DFT results

We ran DFT-LDA on a sheet of CaGe2As2 (R-3m) (1 layer) and found that its E_vac − E_CBM is 3.92 eV. When a sheet of TiSnS3Se (Pm) (2 layers) is calculated with HISS (remark: doubtful: the step to a band edge, which was taken from another method's bands, may not hold here), the E_vac − E_CBM is 5.47 eV. We ran DFT (r2SCAN) on the (001) surface of Mg3WN3 (Cmcm) (4.4 Å film) and found that its E_vac − E_CBM is 2.69 eV. When a sheet of In₃GaSe₂S₂ (Pm, #6) (1 layer) is calculated with HSE06@PBE (remark: doubtful), the E_vac − E_CBM is 4.24 eV. When Tutton's salt Cs₂Fe(SO₄)₂·6H₂O(102̄) surface (H (out of OH) termination above O, 2 H, H, O (out of OH) and OH, from the bulk band edges) is calculated with hybrid DFT (HSE06), the E_vac − E_CBM is 0.65 eV. When ZnTi(SO₄)₃(112̄0) surface (R3c, #161) (3 O termination above O, S and S₂O₃, from the bulk band edges) is calculated with DFT (r2SCAN), the E_vac − E_CBM is 6.95 eV. When the (010) surface of Pb3SnSSe3 (Cm) (6.4 Å film) is calculated with HSE12+SOC, the E_vac − E_CBM is 3.81 eV. We ran HSEsol on the (100) surface of Ba2CdBi2 (Cmc21) (7.5 Å film) and found that its E_vac − E_CBM is 3.20 eV. When C₆H₄Cl₃CsN₂O₃(010) surface (P2₁/m, #11) (O termination above H, from the bulk band edges) is calculated with r2SCAN+rVV10, the E_vac − E_CBM is 2.22 eV. When the (110) surface of BeCN2 (I-42d) (ending in N over BeC, from the bulk band edges) is calculated with DFT (r2SCAN), the E_vac − E_CBM is 2.19 eV. We ran hybrid DFT (HSE06) on ErSF(001) surface (P4/nmm, #129) (S termination above Er, from the bulk band edges) (remark: 4f levels left out) and found that its E_vac − E_CBM is 5.02 eV. We ran DFT (r2SCAN) on a (011̄2) slab of strontium magnesium tantalate (Sr₃MgTa₂O₉) (P3̄m1, #164) (half a layer of O termination above SrTaO, from the bulk band edges) and found that its E_vac − E_CBM is 2.04 eV. We ran hybrid DFT (HSE06) on the (0001) surface of LaAgTeS (R-3m) (ending in Ag over Te, from the bulk band edges) and found that its E_vac − E_CBM is 3.22 eV. We ran HSE06+D3(BJ) on a sheet of Pt₃Sn₂SeS₉ (Cm, #8) (2 layers) (remark: doubtful) and found that its E_vac − E_CBM is 4.60 eV. When a sheet of W3MoS8 (Pm) (1 layer) is calculated with r2SCAN+D3(BJ), the E_vac − E_CBM is 4.07 eV. When MnC₂O₄·2H₂O(201̄) surface (C2/c, #15) (2 H termination above O, from the bulk band edges) is calculated with r2SCAN+U+rVV10, the E_vac − E_CBM is 2.52 eV. We ran r2SCAN+U on YCrTeO₆(0001) surface (P3̄1c, #163) (half a layer of Y termination above 3 O, from the bulk band edges) and found that its E_vac − E_CBM is 3.80 eV. When GaS₂(101̄) surface (P1̄, #2) (S termination above Ga, from the bulk band edges) is calculated with hybrid DFT (HSE06), the E_vac − E_CBM is 4.30 eV. We ran DFT (r2SCAN) on KZnBe₃F₉(112̄0) surface (P6̄c2, #188) (F termination above half a layer of Be₂F₄, F, Be and 4 F, from the bulk band edges) and found that its E_vac − E_CBM is 3.38 eV. We ran hybrid DFT (HSE06) on orthorhombic tin(II) selenide(101) surface (Pnma, #62) (half a layer of Sn termination above Sn, from the bulk band edges) and found that its E_vac − E_CBM is 3.77 eV. In the lab, SnSe (orthorhombic (GeS-type, Pnma)) shows a surface electron affinity of 4.03 eV ((100) face, photoemission plus optical absorption). When RbGdSe₂(0001) surface (R3̄m, #166) (half a layer of Rb termination above Se, from the bulk band edges) is calculated with hybrid DFT (HSE06), the E_vac − E_CBM is -0.60 eV. When K₂Mn₃S₄(001) surface (P2/c, #13) (half a layer of KMn termination above S, from the bulk band edges) is calculated with DFT (r2SCAN), the E_vac − E_CBM is 1.63 eV. When a sheet of phosphorus (P) (P3̄m1, #164) (2 layers) is calculated with DFT-LDA, the E_vac − E_CBM is 4.88 eV. We ran hybrid DFT (HSE06) on MgCdGe₂As₄(101) surface (I4̄, #82) (half a layer of As termination above Mg, from the bulk band edges) and found that its E_vac − E_CBM is 3.74 eV. When the (11-20) surface of HgZnSeTe (P3m1) (8.6 Å film) is calculated with HISS, the E_vac − E_CBM is 3.95 eV. We ran hybrid DFT (HSE06) on the (130) surface of Bi3GaO6 (Cmc21) (ending in O over Bi2O, from the bulk band edges) and found that its E_vac − E_CBM is 2.34 eV. When the (010) surface of Mg6S5Se (C2/m) (11.1 Å film) is calculated with r2SCAN+D3(BJ), the E_vac − E_CBM is 3.01 eV. When Ba₅As₃(101̄1) surface (P6₃/mcm, #193) (Ba termination above As, from the bulk band edges) is calculated with hybrid DFT (HSE06), the E_vac − E_CBM is 2.34 eV. When InAl₂As₃(010) surface (Cc, #9) (6.2 Å film) is calculated with hybrid DFT (HSE06), the E_vac − E_CBM is 4.52 eV. We ran hybrid DFT (HSE06) on InSb₂S₄Cl(001) surface (C2/m, #12) (SbS termination above S, from the bulk band edges) and found that its E_vac − E_CBM is 3.56 eV. When Sr₂La₂CoW₂O₁₂(0001) surface (R3̄m, #166) (Sr termination above 3 O, from the bulk band edges) is calculated with hybrid DFT (HSE06), the E_vac − E_CBM is 1.71 eV. We ran DFT-LDA on a sheet of boron monoselenide (BSe) (two layers, turned 180°, Se over Se) and found that its E_vac − E_CBM is 3.30 eV.